Computed values

Fe2Nd2O3Se2 (No. 139), T/K = 300 by DFT (r2SCAN) -> cubic forces at classical thermal displacements percent of harmonic 19, four phonon percent of heat carrying phonons scattering 16, tunnelling percent of conductivity 4
barium metasilicate (No. 14) by DFT (r2SCAN) -> energy of formation -3.22 eV/atom; vs experimental value: BaSiO3 (P212121): formation enthalpy -1628 kJ/mol, or -3.375 eV/atom (298 K, calorimetry)
Rb3BAs2 (C2/c), electrons by HSE06 with spin–orbit coupling -> highest power factor over relaxation time (300 K) 8.2 ×10¹⁰ W/(m K² s), highest power factor over relaxation time (600 K) 23 ×10¹⁰ W/(m K² s), highest power factor over relaxation time (900 K) 36 ×10¹⁰ W/(m K² s)
α-iron disilicide by DFT (r2SCAN) -> density 5.07 g/cm³, energy above competing phases 71 meV/atom, cohesive energy 4.88 eV/atom, states at Fermi level 0.30 per eV per atom; vs experimental value: density 4.69 g/cm³ (α, pycnometric)
BiGdO3 (No. 194) by DFT (r2SCAN) -> shear modulus 44 GPa, Young's modulus 119 GPa
lead chlorocarbonate (No. 127) by DFT (r2SCAN) -> mean electron mass 0.57 m_e
AlNb2TaB8 (No. 191), S replacing B (S_B) (site 2 of 2), 1-in-32 replacement by DFT (PBEsol) -> substitution energy 3.67 eV
shandite-type Tl2Pd3S2 by DFT (r2SCAN) -> colour CIELAB (L*) 68, colour CIELAB (a*) 9, colour CIELAB (b*) 1, colour CIELAB (C*) 9
Co6LaGe6 (No. 191) by DFT (r2SCAN) -> states at the Fermi level per eV per atom of its element (La 5d) 0.12, states at the Fermi level per eV per atom of its element (La 4f) 0.020, states at the Fermi level per eV per atom of its element (Co 3d) 0.35, states at the Fermi level per eV per atom of its element (Ge 4s) 0.006, states at the Fermi level per eV per atom of its element (Ge 4p) 0.098
InMg2SbN4 (No. 31) by hybrid DFT (HSE06) -> calculated least direct gap 2.29 eV, calculated band gap with spin-orbit coupling 2.29 eV, density 5.12 g/cm³, energy above competing phases 84 meV/atom
ZrMn6Fe6 (Cm) by DFT (r2SCAN) -> states at the Fermi level per eV per atom of its element (Zr 4d) 0.64, states at the Fermi level per eV per atom of its element (Mn 3d) 0.35, states at the Fermi level per eV per atom of its element (Fe 3d) 0.43
Sc2RhGa (P4/mmm) by DFT (r2SCAN) -> reflectance (450 nm) 45 %, reflectance (550 nm) 49 %, reflectance (633 nm) 52 %, reflectance (650 nm) 52 %
Sc2CF2 (P-3m1), B on C's site by r2SCAN+rVV10 with HSE06 band edges -> emission width at 300 K (hole capture at charge -1) 0.48 eV
La2CaSe4 (No. 10), T/K = 300 by r2SCAN+rVV10 -> frequency below which heat is carried in 100 nm grains (50%) 55 cm-1, frequency below which heat is carried in 100 nm grains (90%) 130 cm-1
Cu12Sb4S13 (I-43m) by AM05 -> lattice constant a 10.203 Å; vs experimental value: a = 10.327 Å (tetrahedrite, 298 K, X-ray diffraction)
delafossite copper indium oxide by DFT (r2SCAN) -> Frohlich coupling (hole) 2.4, Frohlich coupling (electron) 0.83
Sc3AsTe2 (No. 166), (01-12)-oriented surface by RPBE -> adsorption energy of whole NH3 in RPBE -0.78 eV
IrNiAs6 (No. 12) by hybrid DFT (HSE06) -> calculated band gap with spin-orbit coupling 0.00 eV
ZrTiN2 (R-3m) by DFT (r2SCAN) -> density 6.43 g/cm³, energy above competing phases 60 meV/atom, cohesive energy 6.88 eV/atom, states at Fermi level 0.39 per eV per atom
MnHfO3 (R3c), (0001) surface by r2SCAN+U -> surface energy 1.61 J/m2
SnFeLaCaO6 (No. 7) by r2SCAN+U and HSE06 -> elastic constant (C44) 97.3 GPa, elastic constant (C55) 83.9 GPa, elastic constant (C66) 75.4 GPa, elastic constant (C15) 2.0 GPa, elastic constant (C25) 3.1 GPa, elastic constant (C35) -4.3 GPa
Ge7S2SeTe4 (R3m) by vdW-DF-C09 (remark: doubtful: it includes the strain energy of another functional's geometry) -> energy of formation -0.22 eV/atom
ZnRuFeV (No. 216) by DFT (r2SCAN) -> states at the Fermi level per eV per atom of its element (V 3d) 0.46, states at the Fermi level per eV per atom of its element (Fe 3d) 1.76, states at the Fermi level per eV per atom of its element (Ru 4d) 0.68, states at the Fermi level per eV per atom of its element (Zn 3d) 0.031
La6GdSe8 (Fm-3m), -3.6% biaxial strain in the (001) plane, other dimensions held by DFT (PBEsol) -> density of states within about 0.4 eV of the Fermi level 0.746 states/eV per atom, spin polarisation near the Fermi level -37.68 %, largest spin moment on one atom 6.898 μB, energy relative to the unstrained cell 46.97 meV/atom, mean in-plane stress, positive in tension -8.107 GPa